First-principles data

At the r2SCAN level, Ca2 Cu6 Ge5 (I4/mmm) shows a stiffness matrix element C11 of 162 GPa, a stiffness matrix element C12 of 43.6 GPa, a stiffness matrix element C13 of 66.7 GPa, a stiffness matrix element C33 of 165 GPa, a stiffness matrix element C44 of 31.6 GPa and a stiffness matrix element C66 of 26.8 GPa.

At the r²SCANh level, MgV2O6 (C2/m) (-0.8% biaxial strain in the (010) plane) shows an atomic volume of 12.6 Å³/atom. Measurements on unstrained MgV2O6 (C2/m) find a volume of 11.28 Å³/atom (diffraction).

At the PBEsol+DMFT level, WC-type NbN (P-6m2) (+4.5% shear strain between [0001] and [11-20]) shows a largest lasting magnetic moment of any d shell in the paramagnetic regime of 0.000 μ_B, a max. instantaneous d moment of 1.568 μ_B and an effective mass enhancement of 1.076.

At the r2SCAN level, Mn2 S4 V1 (P-1) (absolute temperature 600 K) (remark: metallic, and in good metals electrons carry most of the heat; the lattice part leaves out scattering by electrons, so may be too high) shows an a-axis phonon thermal conductivity κph of 3.1 W m-1 K-1, a LTC along the b-axis of 3.3 W m-1 K-1 and a κ_lat (c axis) of 3.5 W m-1 K-1.

According to HSE06, the (100) surface of Cs2RhF4Cl2 (I4/mmm) (6.9 Å film) has a max. atomic spin moment ms of 0.689 μ_B.

According to r2SCAN, B4 Ca1 O12 Sc3 (R32) has a ρλ product along the least favorable axis of 130 ×10⁻¹⁶ Ω m² and a charge-current spin polarization Pj of -100 %.

According to r2SCAN, Cr4 Mo5 V1 (P4/mmm) has an electric field gradient Vzz at V of 0.88 ×10²¹ V/m², a V quadrupolar asymmetry parameter ηQ of 0.00, a magnitude of e²qQ/h at the V site of 1.10 MHz and a frequency of the uppermost V NQR line of 0.236 MHz.

At the r2SCAN level, Hf3Ag2In3 (Immm) shows an average interband dielectric loss factor ε″ over the 800–2500 nm band of 31.

According to r2SCAN, Ni6 Y1 Zn6 (Immm) has an absorption cross section per particle volume (C_abs/V) for a small sphere immersed in water, 400 to 700 nm of 18 μm²/μm³ and an absorption cross section per particle volume (C_abs/V) for a small sphere immersed in water, 700 to 1350 nm of 3.8 μm²/μm³.

According to r2SCAN, Au1 Ca1 Si1 (P-6m2) has an Au 5d orbital occupancy per atom of 9.6, an Au 5d-band center vs. EF (occupied states) of -5.34 eV, a Si 3p orbital occupancy per atom of 3.6 and a Si 3p-band center vs. EF (occupied states) of -2.57 eV.

According to r²SCAN+rVV10, K3 Li1 Pu2 S6 (C2/m) has an on-site magnetic moment m_Pu of 4.03 μ_B.

At the r2SCAN level, Sc7Co2S2 (Imm2) shows a Fermi-level density of states of 0.58 per eV per atom.

According to PBEsol, In6AlP7 (R3m) has a hole effective mass mh* harmonically averaged over directions of 0.162 m₀, a G_Hill of 33.66 GPa, a Young's modulus (Voigt–Reuss–Hill average) of 86.89 GPa, a C11 of 120.9 GPa and a C12 of 46.77 GPa.

At the r2SCAN level, CsCl-type PdIn (biaxially strained by -1% in the (111) plane) shows a cell parameter a of 3.256 Å, a crystal density of 10.65 g cm⁻³, a ⟨dNN⟩ of 2.807 Å, a minimum first-shell distance around Pd of 2.807 Å, a maximum first-shell bond length around palladium of 2.857 Å and an out-of-plane strain ε⊥ for the (111) orientation of 0.983 %. In the lab, unstrained PdIn (B2, Pm-3m) shows a = 3.249 Å.

According to PBEsol, IrSbP (P21/c) (remark: doubtful) has a hole effective mass mh* harmonically averaged over directions of 0.428 m₀.

At the SOGGA level, Ni2 Zn3 Zr1 (P6/mmm) shows an E_form of -0.35 eV atom⁻¹.

At the HSE06 level, Ca1 Ga2 Pd1 Sn1 (I4mm) shows an atomic volume of 21.2 Å³/atom.

According to vdW-DF-cx, As2 Ba1 H8 (C2/m) has an atomic volume of 15.4 Å³/atom.

According to r2SCAN, Fe1 O4 Sb1 (I4_1md) (spin-polarized, FM) (remark: doubtful) has a magnetization M of 0.50 Bohr magnetons per atom.

According to r2SCAN, Ag4 Sn3 Sr2 Zn1 (P-4m2) has a stiffness matrix element C11 of 87.4 GPa, a stiffness matrix element C12 of 25.4 GPa, a stiffness matrix element C13 of 52.9 GPa, a stiffness matrix element C33 of 83.6 GPa, a stiffness matrix element C44 of 17.3 GPa and a stiffness matrix element C66 of 15.1 GPa.

According to r²SCAN+U, Bi2 Ce1 Mn1 O6 (R3) has a density of states effective mass for electrons of 34 m₀, a 300 K effective density of conduction-band states NC of 5e+21 cm^-3, an energy difference from the first conduction band to the next with the same spin of 0.15 eV, an energy of the opposite-spin conduction band minimum above the CBM of 0.09 eV, a hole effective mass mh* of 3.4 m₀ and a valence band DOS mass of 7.0 m₀.

At the r2SCAN level, BaPd5Sb3 (Cmcm) shows a Fermi-level density of states of 0.41 per eV per atom.

According to r2SCAN, Fe4 Mn1 Ru1 (F-43m) has an absorption cross section per particle volume (C_abs/V) for a small sphere immersed in water, 400 to 700 nm of 10 μm²/μm³ and an absorption cross section per particle volume (C_abs/V) for a small sphere immersed in water, 700 to 1350 nm of 4.0 μm²/μm³.

At the r2SCAN level, Lu8 Te1 (P-62m) shows a Lu 5d orbital occupancy per atom of 2.1, a Lu 5d-band center vs. EF (occupied states) of -1.30 eV, a Lu 4f orbital occupancy per atom of 14, a Lu 4f-band center vs. EF (occupied states) of -5.12 eV, a Te 5s orbital occupancy per atom of 1.6 and a Te 5s-band center vs. EF (occupied states) of -12.69 eV.

At the r2SCAN level, YWN3 (R3c) (at 300 K) shows a lattice thermal conductivity of 7.7 W m-1 K-1, a kL (no isotope scattering) of 7.7 W m-1 K-1, a phonon thermal conductivity κph in grains of size 100 nm of 5.0 W m-1 K-1, a lattice thermal diffusivity (D_lat) of 3.0 mm²/s, a constant-volume volumetric heat capacity ρc_v of 2.54 MJ/(m³ K) and a specific-heat-weighted anharmonic phonon linewidth in percent of frequency of 2.3.

According to HSE06, BiZn2SbO6 (R3) has a clamped-ion dielectric permittivity ε(∞) of 4.31, a n of 2.08, a birefringence of 0.019, an electronic zero-frequency reflectivity R(0) of 0.122 and an αe of 16.5 Å³ per formula unit.

According to r2SCAN, pyrochlore Pr2Zr2O7 has a one-dimensional r.m.s. amplitude of vibration of praseodymium atoms at 0 K of 0.036 Å, a one-dimensional r.m.s. amplitude of vibration of zirconium atoms at 0 K of 0.033 Å and a one-dimensional r.m.s. amplitude of vibration of oxygen atoms at 0 K of 0.057 Å.

At the HSE06 level, Cu1 F8 K2 Rb1 (P2/m) shows a theoretical band gap Eg of 2.25 eV.

At the r2SCAN level, Ba4 Nb3 O12 Pu1 (Im-3m) shows a μ0M of 0.27 T and a spin polarization at the Fermi level of 64 %.

At the r²SCAN+U shifted to the HSE06 gap level, Mn1 O6 Pt1 Sn1 (P4_2nm) shows a n(E ⊥ c) at 589 nm of 2.74 and a refractive index nc at 589 nm of 2.89.

At the r²SCAN+rVV10 level, Rh(001) on ZrO2(110) (polar orthorhombic hafnia structure) (remark: this method failed a lab check: a work of adhesion's change between two substrates) shows a work of separation W_sep of 1.85 J/m², a work of adhesion (lesser of the work of separation and twice the metal surface energy) of 1.85 J/m² and a Young contact angle θY of 113 deg.

According to HSE06, Hg4 S1 Se1 Te2 (I-4) has a theoretical band gap Eg of 0.00 eV.